Simulation summary

GGA-PBE predicts that Ti2IrNiGe2 [#31] has a N(E) within ~0.4 eV of EF of 0.668 states/eV per atom, a Voigt–Reuss–Hill shear modulus of 75.54 GPa and an isotropic Young's modulus in the Voigt–Reuss–Hill (VRH) scheme of 197.6 GPa.
GGA-PBEsol predicts that IrCu [P-6m2] (remark: without LO-TO splitting) has a highest optical phonon frequency at Γ of 250 1/cm.
VASP (HSE06 on PBE+U geometries) predicts that Al16Ga20N36:C has a defect energy level relative to the valence band maximum of 1.256 eV, a log₁₀ of the hole capture constant cp of -7.57 cm³/s, a deep-level transient spectroscopy (DLTS) peak temperature of 578 K and a radiative electron capture coefficient of 0.668 10⁻¹³ cm³/s.
r2SCAN+D4 predicts that alpha-TiNBr has a magnetic moment per atom of 0.0 μB/atom.
In the lab, NaF (Fm-3m) shows a = 4.62 Å (298 K, x-ray diffraction) and a density of 2.79 g/cm³ (293 K). GGA-PBEsol predicts that rock-salt NaF has an a-axis length of 4.628 Å, a density of 2.814 g/cm^3, an average nearest-neighbor distance of 2.314 Å and an avg. distance from Na to its 6 NNs of 2.314 Å.
When SrSnP (P4/nmm) is measured, the electron–phonon coupling constant is 0.55 (tetragonal CaGaN type, single crystal, by McMillan's formula, heat capacity with inverted McMillan formula). linear response in r2SCAN gives SrSnP [#129] an EPC constant λ of 0.59.
r²SCAN predicts that ZnPtS2 [#131] has an εs of 10.
r2SCAN+rVV10 gives UMnPN [#129] a density of 9.14 g/cm^3, a ΔE vs. competing phases of -27 meV per atom, an E_coh of 5.71 eV/atom and a density of states at the Fermi energy of 0.44 per eV per atom.
rSCAN predicts that hcp Tc [#194] has a N(E) within ~0.2 eV of EF of 0.915 states/eV per atom and an average Fermi velocity of 5.365 10⁵ m/s.
PBE+D3(BJ) predicts that an isolated sheet of HfSnS4 [#12] (2 layers) has a surface electron affinity χ of 6.2 eV.
rev-vdW-DF2 predicts that an isolated sheet of ordered GeS0.5Se0.5 [#26] (1 layer) has a cleavage energy Ecl of 0.5 J/m2.
r²SCAN predicts that Pt2Ga3 [#164] has a density of 12.17 g/cm^3, an E_coh of 4.62 eV/atom and a density of states at the Fermi energy of 0.25 per eV per atom.
r2SCAN+rVV10 gives SrNb6O [#129] a density of 7.69 g/cm^3, a ΔE vs. competing phases of 169 meV per atom, an E_coh of 6.27 eV/atom and a density of states at the Fermi energy of 1.12 per eV per atom.
r²SCAN gives β-NaN3 a hole conductivity effective mass (directional harmonic mean) of 2.120 m_0.
Experiment gives NiTe (P63/mmc) a density of 8.5 g/cm³ (NiAs type, X-ray density, X-ray powder diffraction) and a cohesive energy of 660 kJ/mol (heats of formation). r²SCAN gives NiAs-type NiTe [P63/mmc] a density of 8.36 g/cm^3, a ΔE vs. competing phases of 46 meV per atom, an E_coh of 3.61 eV/atom and a density of states at the Fermi energy of 0.62 per eV per atom.
r²SCAN predicts that CaFeO(BO3) [Pm] has a maximum on-site magnetic moment of 3.62 μ_B, a volume magnetization μ0M of 0.00 T and a ferromagnetic stabilization energy relative to the lowest competing magnetic order of -227 meV per magnetic atom.
WC predicts that stannite Cu2ZnSnSe4 (at 8 GPa) has a lowest optical phonon frequency at Γ (imaginary shown as negative) of 29.67 1/cm.
GGA-PBEsol predicts that ZrGeC2 [#160] has a formation energy of 0.3 eV/atom.
rev-vdW-DF2 gives ordered GeS0.5Te0.5 [#160] an a-axis length of 4.003 Å, a lattice parameter c of 20.55 Å, a density of 5.327 g/cm^3, an average nearest-neighbor distance of 2.696 Å, a shortest Ge–neighbor distance in the first coordination shell of 2.594 Å and a maximum first-shell bond length around germanium of 3.000 Å.
LDA against the same mixture gives AuAsTe [#19] (compare: mixture) a LDA energy relative to the mixture of competing phases of 33 meV per atom.
As measured, InP (F-43m) has a band gap of 1.3 eV (300 K). GW (G0W0 from LDA) gives zinc-blende InP [F-43m] a computed bandgap of 1.2 eV.
r²SCAN gives cubic double perovskite Ba2ZnUO6 a density of 7.56 g/cm^3, a ΔE vs. competing phases of 5 meV per atom and an E_coh of 5.83 eV/atom.
GGA-PBEsol predicts that NbMoSiC [#187] has a N(E) within ~0.2 eV of EF of 0.464 states/eV per atom, a Voigt–Reuss–Hill shear modulus of 110.4 GPa, an isotropic Young's modulus in the Voigt–Reuss–Hill (VRH) scheme of 286.0 GPa, an elastic constant C11 of 334.9 GPa, an elastic constant C12 of 158.2 GPa and an elastic constant C13 of 200.6 GPa.
HSE06@PBE predicts that Ga2InN3 [#119] has a computed minimum direct band gap of 1.782 eV.
r²SCAN predicts that CsSn(CO3)F [#8] has an average volume per atom of 20 Å3/atom.
r²SCAN predicts that TaAgCuAl [#99] has a phonon-induced electrical resistivity parallel to the basal plane at 300 K of 9.437 μΩ-cm, a phonon-limited electrical resistivity ρc at 300 K of 15.37 μΩ-cm and an electronic mean free path ℓ at 300 K of 14.46 nm.
r²SCAN predicts that ScNbC2 [#166] has a formation energy of -0.7 eV/atom.
r²SCAN gives KNi2Te2 [#139] (remark: the magnetic order is undecided) a maximum on-site magnetic moment of 0.66 μ_B, a volume magnetization μ0M of 0.00 T, a Fermi-level spin polarization magnitude of 0.0 % and a ferromagnetic stabilization energy relative to the lowest competing magnetic order of -1 meV per magnetic atom.
SevenNet-0 (machine-learned potential) gives Pt2BeSi [Fm-3m] (on the lattice of Pt2BeGa) a lowest optical phonon frequency at Γ (imaginary shown as negative) of -58.12 1/cm.
Experiment gives unstrained CdTe (F-43m) a highest zone-centre phonon of 141 cm⁻¹ (Raman scattering). PET-OMAD-S (machine-learned potential) gives CdTe (+1% biaxial strain in the (001) plane) (remark: without LO-TO splitting) a highest optical phonon frequency at Γ of 143 1/cm.
r²SCAN gives Pr2Tc3O9 [P-3c1] (remark: 4f moments left out) a ferromagnetic stabilization energy relative to the lowest competing magnetic order of -309 meV per magnetic atom.
GGA-PBE gives HfTi2C3 [#164] a N(E) within ~0.4 eV of EF of 0.163 states/eV per atom.